Calculated properties

| formula | space group | case | method | remark | result | experimental value |
|---|---|---|---|---|---|---|
| Au₂Bi₃ | P2₁/m | - | r2SCAN+rVV10 | - | volume 27.8 A^3/atom | - |
| orthorhombic strontium stannate | Pnma | - | DD-r2SCANH with spin-orbit coupling | - | smallest vertical gap relative to the band gap E_g, both from DD-r2SCANH 0.04 eV | - |
| HfVO4 | C2/m | at 600 K | r2SCAN+U | - | phonon thermal conductivity 3.7 W/(m·K); lattice contribution to thermal conductivity in the isotopically pure limit 3.7 W/(m·K); lattice thermal conductivity of a polycrystal with 100 nm grains 2.9 W/(m·K); phonon thermal diffusivity 1.3 mm²/s; volumetric heat capacity at constant volume 2.93 MJ/(m³ K); heat-capacity-weighted phonon–phonon linewidth in per cent of frequency 5.2 | - |
| Tl2MnBr4Cl2 | I4/mmm | - | r2SCAN+U+rVV10 | - | VB1–VB2 splitting in the spin channel of the VBM 0.07 eV | - |
| C10H10N2S6Zn | C2/c | - | hybrid DFT (HSE06) | - | calculated direct gap E_g^dir 3.34 eV; calculated band gap with SOC 3.30 eV | - |
| KPrTe₄ | P4/nbm | - | r2SCAN+rVV10 | - | mean vibrational wavenumber of the K sublattice 106 1/cm; mean vibrational wavenumber of the Pr sublattice 106 1/cm; mean vibrational wavenumber of the Te sublattice 94 1/cm | - |
| FeSi-type ruthenium monosilicide | - | (111) slab, top layer a half layer of Ru, then 3 Si | DFT (r2SCAN) | - | work function φ 4.76 eV | - |
| La₄AgSnO | Cmcm | 119Sn Mössbauer parameters | DFT (r2SCAN) | - | chemical isomer shift of tin relative to SnO₂ or CaSnO₃ 1.84 mm/s; quadrupole splitting ΔE_Q of Sn 0.62 mm/s; electric field gradient V_zz at Sn -7.28 ×10²¹ V/m²; Sn quadrupolar asymmetry parameter η_Q 0.43 | - |
| wolframite-type ScTaO4 | P2/c | Pb substituting for Sc, 1 in 4 | DFT-PBEsol | - | ΔE_sub 7.64 eV | - |
| α-molybdenum trioxide | - | Ge_Mo defect, doped with 25% germanium | hybrid DFT (HSE06) | - | calculated electronic gap between occupied and empty levels 1.203 eV; total spin magnetic moment of the cell 2 μ_B; largest single-site spin moment (m_max) 0.853 μ_B | - |
| WO₂Cl₂ (tungsten dichloride dioxide) | Pmc2₁ | (100) biaxial strain, ε_∥ = -3%, ε_⊥ = 0 | r2SCAN+rVV10 | - | calculated minimum direct band gap 1.930 eV | unstrained WO2Cl2 (Cc): band gap 2.8 eV (UV-vis diffuse reflectance) |
| Hf₄CuZn | P4/mmm | (110) slab, 8.9 Å thick | DFT-PBEsol | - | surface energy σ 2.06 J/m² | - |
| orthorhombic FeP₂(001)/rhombohedral CaPtF₆(011̄2) junction | - | - | r2SCAN+rVV10 | - | work of separation 0.76 J/m²; d_min (film–substrate) 1.93 Å; interface dipole potential -0.94 eV | - |
| Ag₂InF₅ | Cmcm | - | DFT (r2SCAN) | - | m*_DOS (electrons) 0.53 m₀; conduction band effective density of states N_c at room temperature 9.5e+18 cm⁻³; energy difference between the first and second conduction bands 1.16 eV; m_h* 4.5 m₀; density of states effective mass of holes 9.7 m₀; effective DOS N_v (T = 300 K) 7.6e+20 cm⁻³ | - |
| HgZn₆Se₇ | R3m | - | Stillinger-Weber (force field) | without LO-TO splitting | maximum zone-center phonon frequency (no LO-TO splitting) 334 1/cm | - |
| HfPd₆Ga | P4/mmm | - | DFT (r2SCAN) | - | ρλ product along the least favorable axis 22.0 ×10⁻¹⁶ Ω m² | - |
| Ba₅AgGa₂ | I4/mcm | - | DFT (r2SCAN) | - | number of electrons outside the atoms per formula unit 0.10 | - |
| TiGe2 | Cmcm | - | DFT (LDA) | - | volume 15.3 A^3/atom | TiGe2 (Fddd): volume 15.97 Å³/atom (diffraction) |
| quartz-type gallium arsenate | - | Gaᵢ defect, defect formation energy minimized over growth conditions | r2SCAN with HSE06 band edges | further charges may be stable | formation energy for E_F in the middle of the band gap 3.04 eV | - |
| ZrSe2 | R-3m | - | HSE06+D3(BJ) | - | calculated minimum direct band gap 1.651 eV | ZrSe2 (P-3m1): smallest direct gap 1.61 eV |
| MgGaAlTe₂Se₂ | C2 | - | hybrid DFT (HSE06) | - | calculated E_g 2.45 eV | - |
| Li4Sr3P4 | Immm | - | hybrid DFT (HSE06) | - | calculated direct gap E_g^dir 0.94 eV; calculated band gap with SOC 0.80 eV | - |
| wurtzite aluminum nitride | P6₃mc | Be_Al–Ga_Al pair | hybrid DFT (HSE06) | - | transition level ε(0/-) measured from the VBM 1.00 eV; transition level ε(0/-) measured down from the CBM 4.60 eV | - |
| HfGe₂O₆ | P4₂/mnm | - | DFT (r2SCAN) | - | density 7.46 g/cm³; energy relative to the most stable decomposition products 104 meV/atom; E_coh per atom 5.85 eV per atom | - |